Formula, Symmetry, System, Theory, Remark, Result, measured
CaCo2Mn2O8, "Imm2, orthorhombic", -, r²SCAN+U, the magnetic order is undecided, magnetization M 0.46 μB per atom, -
CdCs2S2, "Ibam, orthorhombic", under biaxial strain of -0.8% in the (010) plane, MACE-MPA-0 (machine-learned potential), -, energy difference ΔE with respect to the unstrained lattice 0.590 meV atom⁻¹; average in-plane stress (σxx + σyy)/2 (tensile > 0) -0.329 GPa, -
AsBrHg3S4, "P6_3mc, hexagonal", -, r2SCAN, signs depend on the cell's orientation, electro-optic coefficient r33 4.41 pm/V; electro-optic coefficient r51 -2.76 pm/V; electro-optic coefficient r13 0.54 pm/V, -
I6Li2PuRb, "R3, rhombohedral", -, HSE06, -, calculated band gap Eg 2.75 eV, -
C4H10Co2Cs2O12P4, "P2_1/c, monoclinic", -, r²SCAN+rVV10, -, V/N 12.1 Å3/atom, "volume = 12.36 Å³/atom (293 K, diffraction)"
PdPtAgSn, F-43m, -, r2SCAN, -, Pd 4d PDOS per atom integrated over occupied states 9.4; band center ε_4d − EF of occupied Pd states -3.00 eV; Pt 5d PDOS per atom integrated over occupied states 9.2; band center ε_5d − EF of occupied Pt states -3.27 eV; Ag 4d PDOS per atom integrated over occupied states 9.8; band center ε_4d − EF of occupied Ag states -4.89 eV, -
AlAs3Ga4Sb2, "R3m, rhombohedral", -, PBEsol, -, formation energy per atom -0.21 eV atom⁻¹, -
LaCoIrO6, P312, -, r²SCAN+U, -, formation energy per atom -1.80 eV atom⁻¹, -
Br3V, "P-1, triclinic", -, r²SCAN+U+rVV10, -, magnetization M 0.50 μB per atom, -
Cu2In3Zr3, "P-62m, hexagonal", -, r2SCAN, -, lightness (L*) 78; CIELAB red-green coordinate a* -2; colour coordinate b* 5; CIELAB chroma C* 6, -
FeH7Na3, "P4_2/mnm, tetragonal", -, r2SCAN, -, energy above the convex hull 0.0 meV atom⁻¹; atomization energy per atom 2.43 eV atom⁻¹; mass density 2.04 g/cm³, -
Ga3La2Si, "Pmm2, orthorhombic", -, r2SCAN, -, shear modulus of elasticity 62.3 GPa; tensile modulus 148 GPa; Poisson coefficient 0.19; mass density 6.16 g/cm³; K 77.8 GPa; universal anisotropy index A^U 0.17, -
Hf4InN2, "Cmcm, orthorhombic", -, HSE06, -, calculated band gap Eg 0.00 eV, -
YAu2Al3, P6/mmm, -, r2SCAN, -, electric field gradient Vzz at Y 3.72 ×10²¹ V/m²; Y-site field-gradient asymmetry parameter 0.00; electric field gradient Vzz at Al -0.53 ×10²¹ V/m²; Al-site field-gradient asymmetry parameter 0.29; Al quadrupolar coupling magnitude 1.87 MHz; highest ν_NQR(Al) 0.553 MHz, -
Ba2MoO6Sr, "P2_1/c, monoclinic", "bands: hse06, direction: fastest, kelvin: 300, field: 100, length: 50", ensemble Monte Carlo (on r²SCAN's valleys corrected by HSE06), with couplings borrowed from higher states, electron mobility parallel to the electric field (Monte Carlo) 36 cm²/Vs, -
AlBi2O6Sc, "Cm, monoclinic", -, rev-vdW-DF2, doubtful: it includes the strain energy of another functional's geometry, ΔE_mix vs. C2/m ScBiO3 and C2/m AlBiO3 19.82 meV atom⁻¹, -